Simulation summary

Crystal; Symmetry; Case; expt.; Functional; Remark; Result
GdCo5P3; No. 62; -; -; r2SCAN; -; "field gradient Vzz (Gd) -3.20 ×10²¹ V/m²; field gradient's asymmetry (Gd) 0.86; quadrupole coupling size (Gd) 98.2 MHz; highest NQR line (Gd) 54.8 MHz"
CdO; No. 194; -; CdO (Fm-3m): volume 12.94 Å³/atom (diffraction); r²SCAN+rVV10; -; volume 15.2 Å³/atom
Ba2LaPaAs4; No. 10; -; -; r²SCAN+rVV10; -; formation energy -1.49 eV/atom
YCo4Si2; P42/mnm; -; -; r2SCAN; -; net magnetic moment 0.79 μB/atom
CsReO2F4; No. 113; -; -; r²SCAN+rVV10; -; theoretical least direct gap with spin-orbit coupling 3.69 eV
Ga2Al4AsSb5; No. 156; -; -; PBEsol; -; lowest optical phonon at the zone centre (negative if imaginary) 29.91 cm⁻¹
PtSnTe; No. 29; -; -; r2SCAN; -; states at Fermi level with spin-orbit coupling 0.007 per eV per atom
Co3Au7; No. 12; -; -; r²SCAN-L; -; net magnetic moment 0.56 μB/atom
trigonal CaZn2As2(10-11) covered by tetragonal ZnCN2(110); -; -; -; r²SCAN+rVV10; -; "work of separation 0.571 J/m²; shortest distance across 2.08 Å; interface dipole 0.642 eV"
Sn5Ge6C; P3m1; -; -; PET-OMAD-S (machine-learned potential); -; volume 25.6 Å³/atom
Y2ZrZn3; C2/m; -; -; BEEF-vdW; -; density of states within about 0.4 eV of the Fermi level 0.946 states/eV per atom
a-Si0.65Mg0.35Ox; -; -; -; r²SCAN+rVV10; a learned potential made the glass; "harmonic heat capacity (500 K) 1.01 J/(g K); harmonic heat capacity (600 K) 1.06 J/(g K)"
(110) MnCo4 surface; No. 87; 11.6 Å thick layer; -; PBEsol+DMFT; -; "largest lasting moment of a d shell in the paramagnet 3.463 μB; largest instantaneous moment of a d shell 3.644 μB"
trigonal SnSe2(0001)/hexagonal InGaO3(0001); -; -; -; r²SCAN+rVV10 with HSE06 band edges; -; "valence offset (film less substrate) 1.34 eV; conduction offset (film less substrate) -0.691 eV"
Ru2Co3Ni; No. 156; -; -; HSEsol; -; largest spin moment on one atom 2.146 μB
Ba3AsP; No. 14; -; -; r²SCAN+rVV10; -; "electrons per atom (filled shells, P 3p) 4.9; band centre from the valence band top (filled shells, P 3p) -1.50 eV"